IrSbAs, thin (001)-oriented layer, ≈9-Å-thick layer, indices in the ordered crystal's lattice basis; r2SCAN; calculated band gap 0.00 eV
WIrTiAl [F-43m]; MS2; calculated band gap 0.00 eV
BaLa2Te3 [Immm]; HSE06; calculated band gap 0.00 eV
La2Mo3O12 [No. 15]; HSE06; calculated band gap 5.09 eV [experiment: band gap = 3.6 eV (crystalline La2Mo3O12 with isolated MoO4 tetrahedra, powder, diffuse reflectance)]
GeO2 [Pa-3]; revM06; calculated band gap 5.42 eV [experiment: GeO2 (rutile, P42/mnm): band gap = 4.68 eV]
hexagonal Na3P [P63/mmc], (10-10) surface, 4.3 Å film; LDA (remark: doubtful: the gap is so narrow that the bands may be crossed or inverted); calculated band gap 0.04 eV
triclinic perovskite BiNiO3; GW (G₀W₀@r2SCAN); calculated band gap 0.95 eV [experiment: band gap = 1.1 eV (triclinic distorted perovskite, powder, soft X-ray emission and absorption)]
Na3OsN3 [No. 63]; HSE06; calculated band gap 3.28 eV
ZnAlPS [No. 160]; GW (G₀W₀@r2SCAN); calculated band gap 3.41 eV
Cs3V4O8(TeO3)2Cl [No. 58]; HSE06; calculated band gap 3.37 eV
Ge2P2S6 [No. 7]; HSE06; calculated band gap 2.89 eV
LaCo2SiP [I4mm]; HSE06; calculated band gap 0.00 eV
Cs2AlH5 [No. 123]; SCAN; calculated band gap 2.56 eV
pyrite-type MnTe2; PBE0; calculated band gap 1.41 eV
La5TeS4 [No. 71]; r2SCAN+rVV10; calculated band gap 0.00 eV
rhombohedral BiAlO3; r2SCANh; calculated band gap 4.21 eV
Cu2Ga2Te3S [C2]; HSE06; calculated band gap 1.48 eV
Cu2CdSiTeSe3 [Cm]; r2SCAN; calculated band gap 0.69 eV
NaTlCo2Cl8 [P-1]; HSE06; calculated band gap 2.33 eV
LaFeO3 [No. 167], ↑↑ spin arrangement; PBEsol+U; calculated band gap 0.53 eV
CeRhSi [No. 62]; HSE06; calculated band gap 0.28 eV
Fr2Ga2P2O [No. 12], in the Fr2Ga2As2O lattice; HSE06; calculated band gap 1.55 eV
RbBeScSe3 [No. 11]; HSE06; calculated band gap 2.52 eV
Y6Ag16Al7 [Fm-3m]; r2SCAN; calculated band gap 0.00 eV
51R-SiC; GW (G₀W₀@r2SCAN); calculated band gap 3.31 eV [experiment: SiC (2H, P63mc): band gap = 3.3 eV]
Bi3AlO6 [No. 146], 9 GPa; mBJ; calculated band gap 2.64 eV
Mg2Cu3In [No. 65]; HSE06; calculated band gap 0.00 eV
C3H6N14O2 [P-1]; HSE06; calculated band gap 4.59 eV
Li2Ca3Mg2Al2N6 [No. 14]; HSE06; calculated band gap 3.85 eV
Cu3As [Pm-3m]; evGW0@PBEsol; calculated band gap 1.28 eV
Te2Se [No. 63]; HSE06; calculated band gap 0.00 eV
Li2CaPaF8 [No. 82]; HSE06; calculated band gap 3.36 eV